DFT results

compound & space group & case & functional & remark & result & lab value \\
\hline
Ga1 Mn5 Se8(110) surface & F$\bar{4}$3m, #216 & terminated by MnSe (out of MnSe$_2$), with Se (out of MnSe$_2$) and Mn$_3$GaSe$_4$ beneath & DFT-r2SCAN & - & work function φ 5.43 eV & - \\
brannerite-type CdV$_2$O$_6$ & - & Cd$_{\mathrm{V}}$ defect, at the chemical potential limit most favorable to the defect & r2SCAN with HSE06 band edges & - & ΔH$_f$ (E$_F$ = E$_{VBM}$ + E$_g$/2) 5.05 eV & - \\
Cs2 Hg1 Se2 & Pbam, #55 & - & revTPSS & - & cell volume per atom 42.2 Å^3/atom & volume = 39.83 Å³/atom (100 K, diffraction) \\
C$_7$H$_{18}$Br$_2$N$_4$OPdS & P$\bar{1}$, #2 & - & r2SCAN+rVV10 & - & average partial charge on nitrogen by Bader partitioning -1.12 e; average partial charge on hydrogen by Bader partitioning 0.14 e; average partial charge on palladium by Bader partitioning 0.45 e; average partial charge on carbon by Bader partitioning 0.39 e; average partial charge on oxygen by Bader partitioning -1.35 e; average partial charge on sulfur by Bader partitioning 1.29 e & - \\
Co3 Ni1 Sn2 & P2$_1$/m, #11 & - & DFT-r2SCAN & - & ρ 9.08 g/cm³; energy above the convex hull of competing phases 66 meV per atom; crystal binding energy relative to isolated atoms 4.23 eV atom⁻¹; total density of states (TDOS) at E$_F$ 0.55 per eV per atom & - \\
Cu2CoSnSe4 & I-42m & at 300 K & DFT-r2SCAN & - & κ$_L$ along a 7.8 W/mK; b-axis lattice thermal conductivity 7.8 W/mK; κ$_L$,c 6.8 W/mK & thermal conductivity = 1.6 W/(m K) (polycrystal, 97% dense, 298 K, laser flash with Dulong-Petit heat capacity) \\
Ba1 Ni1 O5 Pd1 Y1 & P4mm, #99 & - & DFT (LDA) & doubtful: it includes the strain energy of another functional's geometry & ΔH$_f$ -2.19 eV atom⁻¹ & - \\
K2PbCr2O8 & R-3m & neutral O vacancy (site 2 of 2), 26-atom cell, from the pure elements & DFT-PBEsol & - & defect formation enthalpy ΔH$_f$ 3.18 eV & - \\
Na1 O12 Ra4 Sb3 & Im$\bar{3}$m, #229 & - & DFT-r2SCAN & - & shortest Sb–O distance 1.89 angstrom; shortest Na–O distance 2.32 angstrom; shortest Ra–O distance 2.98 angstrom & - \\
Mn1 Nb1 O6 Ta1 & P2$_1$2$_1$2, #18 & - & r2SCAN+U & - & effective hole mass parallel to a 7.8 m0; m$_h$* along c 37 m0 & - \\
Ga4AlP2As3 & R3m & - & PET-OMat-S (machine-learned potential) & - & B$_0$ 66 GPa & - \\
SrAg2SnSe4 & I222 & electrons & r2SCAN + spin-orbit coupling & The undoped crystal's own electrons and holes change the coefficient by 10 μV/K or more up to 10¹⁹ per cm³ at 600 K and up to 10¹⁹ at 900 K, and the second set's often at heavier doping and lower temperature too. Those values hang on the gap, and on giving electrons and holes the same relaxation time. r2SCAN usually makes a gap too narrow. HSE06 gives these bands a gap of 0.62 eV & Seebeck coefficient (1e+18 cm⁻³ doping, 600 K) -89 μV K⁻¹; Seebeck coefficient (1e+19 cm⁻³ doping, 600 K) -214 μV K⁻¹; Seebeck coefficient (1e+20 cm⁻³ doping, 600 K) -104 μV K⁻¹; Seebeck coefficient (1e+21 cm⁻³ doping, 600 K) -82 μV K⁻¹ & - \\
As1 La1 Te1 & Pnma, #62 & electron carriers & HSE06 + spin-orbit coupling & - & highest power factor normalised by the relaxation time at 300 K 5.6 ×10¹⁰ W/(m K² s); highest power factor normalised by the relaxation time at 600 K 17 ×10¹⁰ W/(m K² s); highest power factor normalised by the relaxation time at 900 K 29 ×10¹⁰ W/(m K² s) & - \\
Ba2CuO4 & I4/mmm & - & r2SCAN+rVV10 & - & B$_0$ 106 GPa & - \\
Pb1 Y1 Zr1 & P4/nmm, #129 & - & GAM & - & cell volume per atom 27.7 Å^3/atom & - \\
Al2 Mn1 S3 Se1 & P1, #1 & - & DFT-r2SCAN & - & normalized first moment of the occupied S 3p projected density of states about the VBM -2.57 eV & - \\
AuBe5-type ZrNi$_5$ & F$\bar{4}$3m, #216 & - & DFT-r2SCAN & - & volume-normalised absorption cross-section of a small spherical particle in water over 400–700 nm 15 μm²/μm³; volume-normalised absorption cross-section of a small spherical particle in water over 700–1350 nm 3.4 μm²/μm³ & - \\
Ca2Co2AgAuGe4 & C222 & - & DFT-HSE06 & not the ground state; doubtful & ΔH$_f$ -0.40 eV atom⁻¹ & - \\
Ca2 F8 Na1 Tl1 & Pmmm, #47 & - & DFT-r2SCAN & - & Ca-site V$_{zz}$ 1.35 ×10²¹ V/m²; EFG asymmetry (Ca) 0.70; absolute value of eQV_zz/h at the calcium nucleus 1.34 MHz; maximum calcium nuclear quadrupole resonance (NQR) frequency 0.271 MHz & - \\
La1 Ni3 Pd2 & P6/mmm, #191 & - & DFT-r2SCAN & - & worst-axis ρ$_{0λ}$ 14.7 ×10⁻¹⁶ Ω m²; current spin polarisation P 24 % & - \\
CsPt(PO4)2 & R-3 & - & DFT-r2SCAN & - & computed band gap 0.00 eV & - \\
YAlO2S & P4mm & - & DFT (LDA) & - & min. optical phonon freq. at Γ (imag. as negative) 213.6 cm⁻¹ & - \\
Rb2YPuO6 & Fm-3m & - & DFT-r2SCAN & - & max. phonon frequency 752 cm⁻¹; ⟨ω$_{ph}$⟩ 266 cm⁻¹; Debye temperature from the mean phonon frequency 510 K; widest phononic band gap 88 cm⁻¹; ZPE 49.4 meV per atom; c$_v$ at 298 K 0.353 J g⁻¹ K⁻¹ & - \\
At6 Ca1 Mg2 & C2/m, #12 & - & r2SCAN+rVV10 & - & Ca-site V$_{zz}$ -0.42 ×10²¹ V/m²; EFG asymmetry (Ca) 0.16; absolute value of eQV_zz/h at the calcium nucleus 0.413 MHz; maximum calcium nuclear quadrupole resonance (NQR) frequency 0.088 MHz; Mg-site V$_{zz}$ -0.073 ×10²¹ V/m²; EFG asymmetry (Mg) 0.93 & - \\